DFT results

Task: estimate the r2SCAN result for Ba5In2Sb6 in Pbam.
Answer: enthalpy of formation -1.06 eV per atom

Task: estimate the r2SCAN result for PtNiTa in Ama2.
Answer: Fermi-level DOS projected onto Ta 5d orbitals (per eV per Ta atom) 0.50, Fermi-level DOS projected onto Ni 3d orbitals (per eV per Ni atom) 0.24 and Fermi-level DOS projected onto Pt 5d orbitals (per eV per Pt atom) 0.15

Q: What does MN12-L give for IrBa₄S₆ in R3̄c (remark: doubtful: the average over energy may be far from the value at the Fermi level itself, and can even change the other way)?
A: The electronic DOS in a window of about ±0.4 eV centered on the Fermi energy is 0.586 states/eV per atom.

Q: What does r2SCAN give for RhRb₄O₅ in I4?
A: The shortest Rh–O bond length is 1.83 Å and the shortest Rb–O bond length is 2.73 Å.

Task: estimate the r2SCAN+rVV10 result for SnY₅Te₄ in I4/m.
Answer: ε2 at 3 eV excluding the intraband (Drude) term 6.2 and ε2 at 5 eV excluding the intraband (Drude) term 7.8

Task: estimate the r2SCAN result for Mn3Ni2RhAs3 in Amm2.
Answer: B0 130 GPa

Q: What does r2SCAN give for AuKO₂ in Cmcm?
A: The enthalpy of formation is -0.91 eV per atom.

Task: estimate the r2SCAN result for HfSc₈N₆ in R3̄.
Answer: unscreened plasma frequency ωp from the r²SCAN functional 3.22 eV, electrical resistivity of a square nanowire 8 nm wide at 300 K (r2SCAN) 31.7 μΩ cm, r2SCAN electron-phonon resistivity at 77 K in the Ziman approximation 1.35 μΩ cm, electron momentum relaxation time at 300 K (Drude model) 19.6 fs, temperature coefficient of the phonon-limited resistivity at 300 K in r2SCAN 0.466 % per K and resistivity anisotropy ρ_max/ρ_min (r2SCAN) 5.19

Q: What does r2SCAN+rVV10 give for a-(SiO₂)₀.₆₇₁(B₂O₃)₀.₂₂(ZrO₂)₀.₁₁ (remark: a learned potential made the glass; this method failed its lab check; its conductivities tend to be low)?
A: The κ at 300 K in the Allen-Feldman model is 0.669 W/mK and the thermal diffusivity D at T = 300 K is 0.406 mm²/s.

Task: estimate the r2SCAN with HSE06 band edges result for a P-on-Ga substitution (PGa) in beta-Ga₂O₃ (most favourable growth environment for this defect, position 4i, (x, y, z) = (0.09, 0, 0.29)) (remark: further charges may be stable).
Answer: formation energy E_f of the defect with charge +2 for a Fermi level at the top of the valence band -5.75 eV, formation energy E_f of the defect with charge +1 for a Fermi level at the top of the valence band -1.69 eV and formation energy E_f of the defect with charge 0 for a Fermi level at the top of the valence band 2.46 eV

Task: estimate the RPBE result for ulexite (NaCaB₅O₆(OH)₆·5H₂O).
Answer: cell volume per atom 9.7 Å³/atom
In the lab, it shows a volume of 8.61 Å³/atom (diffraction).

Q: What does G0W0@r2SCAN give for SrAu2O4 in I41/a?
A: The theoretical electronic energy gap Eg in the G0W0 approximation is 3.35 eV.

Task: estimate the WC result for a (100) slab of ordered Mg₀.₄Cd₀.₆Se₀.₄Te₀.₆ in I4̄m2 (8.9 Å thick film).
Answer: surface electron affinity (EA) 3.93 eV

Q: What does r2SCAN give for geikielite (TiMgO₃) in R3̄?
A: The cohesive energy is 6.22 eV per atom.

Q: What does r2SCAN give for Co₂BaGe₂ in I4/mmm (remark: metallic, and in good metals electrons carry most of the heat)?
A: The B/G is 1.62, the longitudinal wave velocity is 4.01 km s⁻¹, the sound velocity vT (shear mode) is 2.33 km s⁻¹, the average speed of sound is 2.59 km s⁻¹, the characteristic Debye temperature Θ is 283 K and the minimum lattice thermal conductivity is 0.65 W/mK.

Q: What does r2SCAN+rVV10 give for CuPrSrSe₃ in Pnma?
A: The elastic stiffness constant C11 is 101 GPa, the elastic stiffness constant C12 is 22.6 GPa, the elastic stiffness constant C13 is 36.8 GPa, the elastic stiffness constant C22 is 112 GPa, the elastic stiffness constant C23 is 33.2 GPa and the elastic stiffness constant C33 is 64.5 GPa.

Q: What does r2SCAN+rVV10 give for P-62m SrP(10-10) on Pnma GdScO3(001)?
A: The W_sep is 1.56 J m⁻² and the d_min (film–substrate) is 2.47 Å.

Q: What does r2SCAN give for Se in place of P at the interface of In0.5Al0.5P on In0.5Ga0.5P(001) (1.55×10¹⁴ per cm²)?
A: The E(P site, bulk In₀.₅Ga₀.₅P) − E(main interface site) is -0.04 eV, the energy change on moving the impurity from the main interface site to the P site in the 7th atomic layer of In₀.₅Ga₀.₅P is -0.03 eV, the energy relative to the main interface site (P site, third atomic layer of In₀.₅Ga₀.₅P) is 0.00 eV, the relative energy when substituting for P in the first In₀.₅Ga₀.₅P atomic layer (main interface site = 0) is 0.01 eV, the energy at the P site in the second atomic layer of In₀.₅Al₀.₅P relative to the main interface site is 0.04 eV and the E(P site, bulk In₀.₅Al₀.₅P) − E(main interface site) is 0.04 eV.

Task: estimate the r2SCAN+rVV10 result for Ba3ScTe5 in P63/mcm.
Answer: average QTAIM atomic volume of Ba 27.7 Å³, average QTAIM atomic volume of Sc 11.8 Å³ and average QTAIM atomic volume of Te 42.6 Å³

Q: What does HSE06 + spin-orbit coupling give for hole-type charge carriers in OsGe₂ in C2/m?
A: The max. power factor/τ (T = 300 K) is 14 ×10¹⁰ W/(m K² s), the max. power factor/τ (T = 600 K) is 40 ×10¹⁰ W/(m K² s) and the max. power factor/τ (T = 900 K) is 62 ×10¹⁰ W/(m K² s).

Task: estimate the r2SCAN shifted to the HSE06 gap result for Np2BrF6 in C2/m.
Answer: photon energy at which the direct absorption coefficient reaches 10 μm⁻¹ 0.34 eV, direct contribution to the absorption coefficient at 589 nm 3.5 per μm and theoretical maximum power conversion efficiency of a 0.5 μm thick solar cell from direct absorption 1.9 %

Task: estimate the r2SCAN result for PtNi₂Fe in I4̄m2.
Answer: Fermi-level density of states g(EF) in the presence of SOC 0.95 per eV per atom and cohesive energy Ec including the spin-orbit interaction 4.93 eV per atom

Q: What does r2SCAN give for SnGaIn₆ in P1̄?
A: The lightness (L*) is 94, the a* is 0.00, the CIELAB b* (+ yellow, − blue) is -1 and the metric chroma C*ab is 1.

Q: What does HSE06 give for Zn3AgCu2 in P4/mmm (remark: doubtful: it relaxed to a cell whose proportions differ from the given one's by over 8%)?
A: The cell volume per atom is 14.0 Å³/atom.